pyrite CoS2: calculated and measured properties

Band gap. Calculations give 0.00 eV with DFT (PBEsol), 0.00 eV with DFT (PBE), 0.00 eV with AM05, 0.00 eV with vdW-DF-cx, 0.00 eV with HSE06+D3, 0.00 eV with DFT (LDA), 0.00 eV with DFT (r2SCAN), 0.00 eV with RPBE, 0.00 eV with vdW-DF3-opt2, 0.00 eV with revPBE, 0.87 eV with PBE0, 0.00 eV with rev-vdW-DF2, 0.00 eV with SCAN and 0.00 eV with hybrid DFT (HSE06). In the lab it is 0 eV (a metal, no gap).

Bulk modulus. Calculations give 110 GPa with r2SCAN, Reuss's bound at 300 K, 107 GPa with BEEF-vdW, 84.9 GPa with PBE0, 124 GPa with PBE+D3, 104 GPa with HSEsol, 115 GPa with rVV10, 165 GPa with DFT (LDA), 123 GPa with r2SCAN+D3, 121 GPa with vdW-DF3-opt2, 140 GPa with DFT (PBEsol), 116 GPa with DFT (r2SCAN), 108 GPa with RPBE, 118 GPa with DFT (PBE) and 118 GPa with optB88-vdW. In the lab it is 118.3 GPa (cattierite, single crystal, linear P-V fit to 3.6 GPa, static compression).

Lattice constant a. Calculations give 5.583 Å with rVV10, 5.377 Å with AM05, 5.548 Å with revPBE, 5.397 Å with DFT (PBEsol), 5.565 Å with RPBE, 5.534 Å with optB88-vdW, 5.618 Å with PBE+U, 5.507 Å with DFT (PBE), 5.544 Å with r2SCAN-L, 5.404 Å with revPBE+D3, 5.524 Å with DFT (r2SCAN), 5.553 Å with r2SCANh, 5.34 Å with DFT (LDA) and 5.494 Å with r2SCAN+D3. In the lab it is 5.535 Å (pyrite), 5.535 Å and 5.529 Å (pyrite, powder X-ray diffraction).